r²SCAN predicts that WS2, doped with 10^20.3 cm⁻³ Nb, grown at 700 °C with anion share 0.7 (remark: in holes, at the solubility limit) has a base-10 logarithm of the doping limit per cm³ of 20.52.
PBE+D3(BJ) gives a sheet of Hf2Se3S3 (Pm) (2 layers) (remark: doubtful) a surface electron affinity of 5.6 eV.
DFT-PBEsol gives tetragonal ScInN2 (P4/mmm) (+1.2% shear strain between [001] and [110]) a bulk elastic modulus of 195 GPa.
SevenNet-0 (machine-learned potential) predicts that orthorhombic W3Ag (Cmmm) has a ΔH_f of 0.4 eV atom⁻¹.
DFT-r2SCAN gives cubic LuPd2Sn (Fm-3m) a D(E) averaged from about 0.2 eV below to about 0.2 eV above E_F of 0.415 states/eV per atom and a mean magnitude of the group velocity on the Fermi surface of 6.183 10⁵ m/s.
Experiment gives BiNbO4 (P-1) a band gap of 3.36 eV (powder, diffuse reflectance). DFT-r2SCAN predicts that BiNbO4 (Pnna) has a theoretical minimum direct energy gap of 3.54 eV.
r²SCAN+D3(BJ) predicts that a sheet of ScSbTe3 (two layers, turned 180°, Te over Te) has a bilayer E_bind per unit area of 0.200 J m-2.
DFT-PBEsol gives LaIn3 (Pm-3m) (remark: doubtful) a mean magnitude of the group velocity on the Fermi surface of 5.798 10⁵ m/s.
vdW-DF-cx gives cubic HfPtSi (F-43m) (+0.75% biaxial strain in the (111) plane) a theoretical energy band gap of 1.2 eV.
r²SCAN+U gives cubic Na2NiF6 (Fm-3m) an atomic volume of 12 Å³ per atom.
DFT-PBE predicts that CeTa2O6 (P-1) has a crystallographic density D_x of 7.65 g/cc, a formation energy ΔE_cp relative to the most competing phases of 54 meV/atom and an atomisation energy per atom of 7.32 eV atom⁻¹.
BLYP gives rocksalt zirconium(IV) carbide (+2.25% biaxial strain in the (001) plane, other dimensions held) a theoretical energy band gap of 0.0 eV.
When YNbO4 (C2/c) is measured, the optical gap is 4.3 eV (luminescence excitation spectrum). DFT-HSE06 predicts that T-yttrium orthoniobate has a theoretical energy band gap of 5.5 eV.
DFT-r2SCAN gives cubic LiBH3 (Pa-3) a ΔH_f of -0.4 eV atom⁻¹.
In the lab, unstrained Sc (hexagonal close packed, P63/mmc) shows a resistivity of 61 μΩ cm (293 K). DFT-r2SCAN gives hcp Sc (P63/mmc) (-1.5% uniaxial strain along [0001]) a room-temperature resistivity of 51 micro-ohm cm.
r²SCAN with spin-orbit coupling predicts that tetragonal Mg2PoTe (I-42d) has a spin splitting at the top of the valence band with the r2SCAN meta-GGA of 0.000 meV, a r2SCAN-calculated Rashba SOC parameter α of the VB edge of 0.00 eV Å, a r2SCAN spin splitting at the conduction band minimum of 0.000 meV, a r²SCAN conduction-band-edge Rashba constant of 0.00 eV Å and a valley splitting at the valence band maximum (r2SCAN) of 0.000 meV.